DFT results

GePdRu3Si3 (Pm, monoclinic) by r2SCAN meta-GGA → E_f -0.52 eV atom⁻¹
CoO3Sr2 (C2/m, monoclinic) by r2SCAN meta-GGA → ρ 5.41 g/cm3, cohesive energy per atom 5.19 eV atom⁻¹
Ba3Cs2Sr3 (R3m, rhombohedral) by GGA-PBE → mean atomic volume 67.0 Å³ per atom
Ba2O6ScV (Fm-3m, cubic) by derived from G0W0 with the Bethe-Salpeter equation (from r2SCAN) → theoretical absolute deviation of the optical gap from 2.1 eV 0.01 eV
hcp Hf by DFT-LDA → DOS within ~0.2 eV of E_F 0.834 states/eV per atom, ⟨v_F⟩ 3.813 10⁵ m/s
PbI2 (Pnma) by r2SCAN+rVV10 → static ε_r 30.3 [experiment: PbI2 (P-3m1): static permittivity 20.8 (at 0.5-1 MHz)]
AlF4Tl (I-42m, tetragonal) by GGA-PBE → net magnetic moment μ 0.00 Bohr magnetons per atom
Nowotny–Juza AsCdLi, temperature: 300, grain: 50 by Boltzmann equation in PET-MAD, on a structure that the potential relaxed and DFT didn't → fractional contribution of the wave-like channel to κ_ph at room temperature from the BTE using a machine-learning potential (MLP) 1 %, τ_4ph⁻¹/τ_tot⁻¹ for heat-carrying phonons at room temperature (machine-learned potential, Boltzmann equation) 22 %, phonon MFP at 50% of cumulative κ_L at room temperature from the Boltzmann transport equation with an MLIP 139.7 nm, a-axis lattice thermal conductivity at room temperature (BTE, machine-learned potential) 6.58 W m-1 K-1, phononic thermal conductivity κ_ph parallel to the crystallographic b axis at room temperature from the BTE with a machine learning potential (MLP) 6.58 W m-1 K-1, κ_L,c(300 K) from MLIP + phonon BTE 6.58 W m-1 K-1
O10TeTh2W (P-1, triclinic) by r2SCAN meta-GGA → E_f -2.71 eV atom⁻¹
Li3NbO4 (Fmm2) by r2SCAN+rVV10 → ρ 4.16 g/cm3, formation energy ΔE_cp relative to the most competing phases 59 meV/atom, cohesive energy per atom 5.48 eV atom⁻¹
BeNbSi (P63/mmc, hexagonal) by r2SCAN meta-GGA → mean atomic volume 12.9 Å³ per atom
C in −2.5% strained Ge(001) in the presence of Sb (Δμ = −0.08 eV) by VASP (PBE) → surface energy (E_surf) 0.282 J/m², distance in chemical potential to a phase boundary 0.53 eV, energy change upon segregation ΔE_seg -0.0318 eV
ZrAsTe (Immm) by HSE06 hybrid DFT → theoretical bandgap 0.00 eV
CdSeTeZn (P3m1, trigonal), neutral cadmium-on-tellurium antisite defect (CdTe), periodic cell with 36 atoms by PBE+D3(BJ) → highest spin moment of any atom 0.000 μ_B
AgNbS2 (P63mc, hexagonal) by r2SCAN+rVV10 → mean atomic volume 18.0 Å³ per atom
AlB2Ir2Ti2 (Cmmm, orthorhombic) by r2SCAN meta-GGA → ρ 10.70 g/cm3, cohesive energy per atom 6.70 eV atom⁻¹, DOS at the Fermi level 0.29 per eV per atom
F5O2Sn2Ta (C2/c, monoclinic), non-spin-polarized by r2SCAN+rVV10 → ρ 4.98 g/cm3, cohesive energy per atom 5.24 eV atom⁻¹
B2Mg (P6/mmm, hexagonal), with the lattice vectors of YB2 by GGA-PBE → DOS within ~0.2 eV of E_F 0.266 states/eV per atom, ⟨v_F⟩ 7.728 10⁵ m/s
AlCuRu (I4mm, tetragonal), with the lattice vectors of NiCuAl by PET-OMat-S (machine-learned potential) → lowest zone-center optical phonon frequency (negative if imaginary) 219.1 cm^-1
Al6FeMo (C2/m, monoclinic), under biaxial strain of +2.4% in the (100) plane by EAM (force field) (remark: doubtful: it relaxed to a cell whose proportions differ from the given one's by over 8%) → energy relative to the unstrained structure 5.122 meV/atom, half-trace of the in-plane stress tensor (compression negative) 1.922 GPa
IrNiW (P21/m, monoclinic) by r2SCAN meta-GGA → net magnetic moment μ 0.00 Bohr magnetons per atom
Al2Bi2Cs2O7 (P-3m1, trigonal) by HSE06 hybrid DFT → theoretical bandgap 4.79 eV
hcp Tl, under an applied pressure of 2 GPa by GGA-PBEsol → elastic stiffness coefficient c13 39.67 GPa, elastic stiffness coefficient c33 76.80 GPa, elastic stiffness coefficient c44 11.33 GPa, VRH Poisson's ratio 0.425, polycrystalline longitudinal sound velocity 2.142 km/s, polycrystalline shear wave velocity 0.771 km/s [experiment: Tl (P63/mmc) at ambient pressure: C13 29 GPa (single crystal, 300 K, ultrasonic pulse-echo), C33 52.8 GPa (single crystal, 300 K, ultrasonic pulse-echo), Poisson's ratio 0.45 (polycrystal, 295 K), longitudinal speed of sound 1630 m/s (293 K), transverse speed of sound 480 m/s, or 0.48 km/s; Tl (α-Tl, hcp, P63/mmc) at ambient pressure: C44 7.2 GPa]
Hg3Sb (Pmmm, orthorhombic), under an applied pressure of 4 GPa by SCAN → mean atomic volume 23.7 Å³ per atom
CsSe3TbZn (Cmcm, orthorhombic) by HSEsol (remark: 4f levels left out) → theoretical bandgap 2.92 eV
Ag2S (Cmcm, orthorhombic) by r2SCAN+rVV10 → bulk modulus B 46 GPa
Ba4O12Os2TiZn (R-3m, rhombohedral) by r2SCAN meta-GGA → ρ 7.83 g/cm3, formation energy ΔE_cp relative to the most competing phases -3 meV/atom, cohesive energy per atom 5.69 eV atom⁻¹
BiHgNa (F-43m, cubic) by GGA-PBEsol → ρ(300 K) 19.2 μΩ·cm
Cl3CoRb (P63/mmc, hexagonal) by r2SCAN+U+rVV10 → net magnetic moment μ 0.00 Bohr magnetons per atom
Ti2NbVCr2N6 (P-3m1), 2 + 2 superlattice by DFT-LDA → E_f -1.37 eV atom⁻¹
AlFeSm (Amm2, orthorhombic) by r2SCAN meta-GGA → mean atomic volume 19.4 Å³ per atom
Ag3CuS2 (I41/amd) by r2SCAN meta-GGA (remark: without LO-TO splitting) → highest optical phonon frequency at Γ 376 cm^-1